Simulation summary

Compound & Symmetry & System & Theory & Result & experimental value \\
\hline
hcp Y (0001) & - & t$_{film}$ = 8.4 Å & LDA & E$_{vac}$ − E$_{F}$ 2.78 eV & Y (P63/mmc): work function 3.1 eV (photoelectric measurement) \\
rhombohedral BaRh$_{3}$PbP$_{2}$ & R$\bar{3}$m & - & r2SCAN & E$_{form}$ -0.49 eV atom⁻¹ & - \\
TiMo5 & P4/mmm & (101) surface, 12.0 Å film & LDA & E$_{vac}$ − E$_{F}$ 4.14 eV & - \\
monoclinic Rb$_{2}$CuCl$_{6}$ & C2/c & - & r2SCAN & mass per unit volume 2.57 g/cm^3; energy above the convex hull of competing phases 60 meV atom⁻¹; cohesive energy of the solid 2.71 eV atom⁻¹ & - \\
tetragonal Cs$_{2}$MgHfO$_{4}$ & I$\bar{4}$ & - & HSE06 & calculated minimum direct band gap 5.16 eV & - \\
orthorhombic YSe$_{2}$S & Cmcm & - & r²SCAN+rVV10 & minimum principal-axis plasma energy ħω_p,min 0.31 eV; solar absorptance of a flat surface 35 %; −Re(ε)/Im(ε) at a wavelength of 633 nm 4.22; optical reflectance for 633 nm light 69 % & - \\
orthorhombic Sr$_{2}$CoO$_{4}$ & Ama2 & - & r2SCAN & E$_{form}$ -2.27 eV atom⁻¹ & - \\
SnSe$_{2}$ & - & sheet & HSE06 & calculated E$_{gap}$ 1.50 eV & - \\